Computed values

CuSeO4 (space group Pnma) was studied in r2SCAN shifted to the HSE06 gap, where its long-wavelength limit of the optical refractive index n$_∞$ equals 1.87, its electronic dielectric constant equals 3.48, its n(589 nm) equals 1.91, its optical birefringence (λ → ∞) equals 0.036, its birefringence at a wavelength of 589 nm equals 0.040 and its Abbe number equals 27.

MgGa$_2$Se$_4$ (magnesium gallium selenide) (space group R$\bar{3}$m) was studied in r2SCAN+rVV10 shifted to the HSE06 gap, where its long-wavelength limit of the optical refractive index n$_∞$ equals 2.54, its electronic dielectric constant equals 6.44, its n(589 nm) equals 2.73, its optical birefringence (λ → ∞) equals 0.122, its birefringence at a wavelength of 589 nm equals 0.186 and its photon energy at which the direct absorption coefficient reaches 1 μm⁻¹ equals 2.25 eV. Experimentally, MgGa2Se4 (I-4) has a size of the birefringence of 0.048 (at 546 nm, polarizing microscope with Berek compensator).

Cs$_2$Li$_3$GaO$_4$ (space group Ibam) was studied in r2SCAN shifted to the HSE06 gap, where its long-wavelength limit of the optical refractive index n$_∞$ equals 1.77, its electronic dielectric constant equals 3.13, its n(589 nm) equals 1.80, its optical birefringence (λ → ∞) equals 0.014, its birefringence at a wavelength of 589 nm equals 0.019 and its Abbe number equals 41.

Within r2SCAN+rVV10 shifted to the HSE06 gap, Na$_2$CePrSe$_4$ (space group P2/m) is found to have a long-wavelength limit of the optical refractive index n$_∞$ of 2.20, an electronic dielectric constant of 4.82, a n(589 nm) of 2.28, an optical birefringence (λ → ∞) of 0.112, a birefringence at a wavelength of 589 nm of 0.134 and a photon energy at which the direct absorption coefficient reaches 1 μm⁻¹ of 2.88 eV.

rokühnite (FeCl$_2$·2H$_2$O) was studied in r2SCAN+U+rVV10 shifted to the HSE06 gap, where its long-wavelength limit of the optical refractive index n$_∞$ equals 1.71, its electronic dielectric constant equals 2.91, its n(589 nm) equals 1.73, its optical birefringence (λ → ∞) equals 0.091, its birefringence at a wavelength of 589 nm equals 0.097 and its Abbe number equals 42. In the lab, FeCl2·2H2O (C2/m) shows a refractive index of 1.605 (at 589 nm, least principal value, optical data).

Within r2SCAN shifted to the HSE06 gap, FrKSnO$_3$ (space group C2/c) is found to have a long-wavelength limit of the optical refractive index n$_∞$ of 1.79, an electronic dielectric constant of 3.22, a n(589 nm) of 1.83, an optical birefringence (λ → ∞) of 0.053, a birefringence at a wavelength of 589 nm of 0.059 and an Abbe number of 31.

HgBeSe$_2$ (space group I$\bar{4}$2d) was studied in r2SCAN shifted to the HSE06 gap, where its long-wavelength limit of the optical refractive index n$_∞$ equals 2.73, its electronic dielectric constant equals 7.48, its n(589 nm) equals 3.12, its optical birefringence (λ → ∞) equals 0.175, its birefringence at a wavelength of 589 nm equals 0.274 and its photon energy at which the direct absorption coefficient reaches 1 μm⁻¹ equals 1.97 eV.

Within r2SCAN shifted to the HSE06 gap + SOC, RbPb$_2$BiCl$_8$ (space group P2/m) is found to have a long-wavelength limit of the optical refractive index n$_∞$ of 2.01, an electronic dielectric constant of 4.03, a n(589 nm) of 2.12, an optical birefringence (λ → ∞) of 0.085, a birefringence at a wavelength of 589 nm of 0.109 and an Abbe number of 10.

Within r2SCAN+rVV10 shifted to the HSE06 gap, C$_{17}$H$_9$ClN$_2$O$_2$ (space group P$\bar{1}$) is found to have a long-wavelength limit of the optical refractive index n$_∞$ of 1.90, an electronic dielectric constant of 3.59, a n(589 nm) of 1.98, an optical birefringence (λ → ∞) of 0.346, a birefringence at a wavelength of 589 nm of 0.405 and an Abbe number of 14.

C6H13N3O9S2 (space group P-1) was studied in r2SCAN+rVV10 shifted to the HSE06 gap, where its long-wavelength limit of the optical refractive index n$_∞$ equals 1.63, its electronic dielectric constant equals 2.64, its n(589 nm) equals 1.65, its optical birefringence (λ → ∞) equals 0.202, its birefringence at a wavelength of 589 nm equals 0.221 and its Abbe number equals 40.

C$_{10}$H$_{10}$Cl$_4$I$_2$N$_2$O$_2$U (space group C2/m) was studied in r2SCAN+rVV10 shifted to the HSE06 gap, where its long-wavelength limit of the optical refractive index n$_∞$ equals 1.82, its electronic dielectric constant equals 3.31, its n(589 nm) equals 1.87, its optical birefringence (λ → ∞) equals 0.340, its birefringence at a wavelength of 589 nm equals 0.372 and its Abbe number equals 23.

C$_{26}$H$_{16}$N$_8$O$_4$ (space group P$\bar{1}$) was studied in r2SCAN+rVV10 shifted to the HSE06 gap, where its long-wavelength limit of the optical refractive index n$_∞$ equals 2.19, its electronic dielectric constant equals 4.81, its n(589 nm) equals 2.81, its optical birefringence (λ → ∞) equals 0.931, its birefringence at a wavelength of 589 nm equals 1.662 and its photon energy at which the direct absorption coefficient reaches 1 μm⁻¹ equals 2.29 eV.

Si(NH$_3$)$_2$F$_4$·2NH$_3$ (space group Cmce) was studied in r2SCAN+rVV10 shifted to the HSE06 gap, where its long-wavelength limit of the optical refractive index n$_∞$ equals 1.42, its electronic dielectric constant equals 2.02, its n(589 nm) equals 1.43, its optical birefringence (λ → ∞) equals 0.024, its birefringence at a wavelength of 589 nm equals 0.026 and its Abbe number equals 90.

Cs3PuO4(OH)2·3H2O (space group C2/c) was studied in r2SCAN shifted to the HSE06 gap, where its long-wavelength limit of the optical refractive index n$_∞$ equals 1.71, its electronic dielectric constant equals 2.93, its n(589 nm) equals 1.74, its optical birefringence (λ → ∞) equals 0.143, its birefringence at a wavelength of 589 nm equals 0.157 and its Abbe number equals 30.

Within r2SCAN+rVV10 shifted to the HSE06 gap, C$_{32}$H$_{28}$N$_2$S$_4$ (space group P$\bar{1}$) is found to have a long-wavelength limit of the optical refractive index n$_∞$ of 1.85, an electronic dielectric constant of 3.43, a n(589 nm) of 1.91, an optical birefringence (λ → ∞) of 0.281, a birefringence at a wavelength of 589 nm of 0.320 and an Abbe number of 19.

K2Fe(PO4)2 (space group P-3) was studied in r2SCAN+U shifted to the HSE06 gap, where its long-wavelength limit of the optical refractive index n$_∞$ equals 3.23, its electronic dielectric constant equals 10.4, its n(589 nm) equals 1.96, its optical birefringence (λ → ∞) equals 2.433, its birefringence at a wavelength of 589 nm equals 1.098 and its photon energy at which the direct absorption coefficient reaches 1 μm⁻¹ equals 0.50 eV.